HSE06 predicts that Al2O3 in R3m (temperature: 300, grain: 20) has a κ_L,c (300 K, BTE, HSE06) of 17.39 W/(m·K). In experiments on Al2O3 (α (sapphire), R-3c), the thermal conductivity is 35 W/(m K) (single crystal, along c). HSE06+D3 predicts that rhombohedral Bi2TeS2 in #160 (temperature: 300) has a κ_L,c (300 K, BTE, HSE06) of 1.13 W/(m·K). HSE06 predicts that rhombohedral Be3V2O8 in #146 (temperature: 300) has a κ_L,c (300 K, BTE, HSE06) of 12.76 W/(m·K). HSE06 predicts that Sn2GeRuS4 in P1 (temperature: 300) has a κ_L,c (300 K, BTE, HSE06) of 10.38 W/(m·K). HSE06 predicts that trigonal ordered Ga0.5Al0.5F3 in #149 (temperature: 300) has a κ_L,c (300 K, BTE, HSE06) of 18.44 W/(m·K). HSE06+D3 predicts that CdI2-type SnSe2 (temperature: 300) has a κ_L,c (300 K, BTE, HSE06) of 2.11 W/(m·K). In experiments on it, the thermal conductivity is 0.9 W/(m K) (single crystal, along c, 300 K, laser flash).